When 2H-CSi (space group P63mc) (at a pressure of 4 GPa) is calculated with PBEsol, the lowest optical phonon at the zone centre (negative if imaginary) is 252.6 cm⁻¹, the mean linear thermal expansion coefficient at 300 K is 2.011 10⁻⁶/K, the thermal expansion coefficient across the c axis at 300 K is 1.981 10⁻⁶/K, the thermal expansion coefficient along the c axis at 300 K is 2.072 10⁻⁶/K, the mean Grüneisen parameter at 300 K is 0.657 and the heat capacity at constant pressure at 300 K is 26.80 J/(mol K). Experiment gives CSi (6H, P63mc) at ambient pressure a linear thermal expansion coefficient of 4.7 10⁻⁶/K (along c). Experiment gives CSi (hexagonal, P63mc) at ambient pressure a linear thermal expansion coefficient of 4.3 10⁻⁶/K (in the basal plane). Experiment gives CSi (phase not stated) at ambient pressure a Grüneisen parameter of 0.76 (high-temperature value, thermal expansion) and a heat capacity of 27 J/(mol K) (293 K, high purity). Experiment gives CSi (α, P63mc) at ambient pressure a linear thermal expansion coefficient of 4.3 10⁻⁶/K (particles).
We ran PET-OMAD-S (machine-learned potential) on RuSe2 (space group Pa-3) and found that its lowest optical phonon at the zone centre (negative if imaginary) is 131.4 cm⁻¹, its mean linear thermal expansion coefficient at 300 K is 8.338 10⁻⁶/K, its mean Grüneisen parameter at 300 K is 1.637, its heat capacity at constant pressure at 300 K is 69.57 J/(mol K) and its entropy at 298.15 K is 81.81 J/(mol K). When it is measured, the linear thermal expansion coefficient is 8.87 10⁻⁶/K (powder, 298 K, X-ray diffraction), the heat capacity is 69.9 J/(mol K) (298.15 K, adiabatic calorimetry) and the standard entropy is 80.61 J/(mol K) (powder, 298.15 K, adiabatic calorimetry).
We ran PET-OMAD-S (machine-learned potential) on akimotoite (MgSiO3) (space group R-3) (at 3 GPa) and found that its lowest optical phonon at the zone centre (negative if imaginary) is 285.9 cm⁻¹, its mean linear thermal expansion coefficient at 300 K is 6.221 10⁻⁶/K, its thermal expansion coefficient across the c axis at 300 K is 5.889 10⁻⁶/K, its thermal expansion coefficient along the c axis at 300 K is 6.885 10⁻⁶/K, its mean Grüneisen parameter at 300 K is 1.289 and its heat capacity at constant pressure at 300 K is 79.80 J/(mol K). Experiment gives MgSiO3 (R-3) at ambient pressure a linear thermal expansion coefficient of 8.13 10⁻⁶/K (298 to 876 K, X-ray cell volumes). Experiment gives MgSiO3 (ilmenite, R-3) at ambient pressure a linear thermal expansion coefficient of 10 10⁻⁶/K (along c, 298 to 876 K) and a heat capacity of 78 J/(mol K) (300 K). Experiment gives MgSiO3 (orthorhombic) at ambient pressure a Grüneisen parameter of 0.926 (298 K, from measured expansion, bulk modulus and heat capacity).
We ran PBEsol on AgMo3 (space group Pm-3m) and found that its lowest optical phonon at the zone centre (negative if imaginary) is 156.3 cm⁻¹, its mean linear thermal expansion coefficient at 300 K is 7.631 10⁻⁶/K, its mean Grüneisen parameter at 300 K is 2.163, its heat capacity at constant pressure at 300 K is 97.36 J/(mol K) and its entropy at 298.15 K is 129.84 J/(mol K).
We ran PET-OMAD-S (machine-learned potential) on O3-NaO2Rh and found that its lowest optical phonon at the zone centre (negative if imaginary) is 172.6 cm⁻¹, its mean linear thermal expansion coefficient at 300 K is 14.96 10⁻⁶/K, its mean Grüneisen parameter at 300 K is 1.745, its heat capacity at constant pressure at 300 K is 80.20 J/(mol K) and its entropy at 298.15 K is 72.32 J/(mol K).
We ran PBEsol on cubic perovskite CaCsF3 (space group Pm-3m) and found that its lowest optical phonon at the zone centre (negative if imaginary) is 85.84 cm⁻¹, its mean linear thermal expansion coefficient at 300 K is 16.57 10⁻⁶/K, its mean Grüneisen parameter at 300 K is 1.288, its heat capacity at constant pressure at 300 K is 116.60 J/(mol K) and its entropy at 298.15 K is 169.55 J/(mol K).
We ran PBEsol on Os (space group P63/mmc) and found that its lowest optical phonon at the zone centre (negative if imaginary) is 168.5 cm⁻¹, its mean linear thermal expansion coefficient at 300 K is 4.682 10⁻⁶/K, its thermal expansion coefficient across the c axis at 300 K is 4.199 10⁻⁶/K, its thermal expansion coefficient along the c axis at 300 K is 5.647 10⁻⁶/K, its mean Grüneisen parameter at 300 K is 2.129 and its heat capacity at constant pressure at 300 K is 24.19 J/(mol K). Experimentally, Os (P63/mmc) has a linear thermal expansion coefficient of 5 10⁻⁶/K (273 to 373 K), a linear thermal expansion coefficient of 4.9 10⁻⁶/K (hcp, in the basal plane), a linear thermal expansion coefficient of 5.9 10⁻⁶/K (along c, 293 K), a Grüneisen parameter of 2 (close-packed) and a heat capacity of 24.7 J/(mol K) (hexagonal, 298 K).
We ran PBEsol on AgCaFTe (space group P4/nmm) and found that its lowest optical phonon at the zone centre (negative if imaginary) is 57.20 cm⁻¹, its mean electronic relative permittivity is 7.314, its mean linear thermal expansion coefficient at 300 K is 20.31 10⁻⁶/K, its mean Grüneisen parameter at 300 K is 1.851, its heat capacity at constant pressure at 300 K is 98.28 J/(mol K) and its entropy at 298.15 K is 152.36 J/(mol K).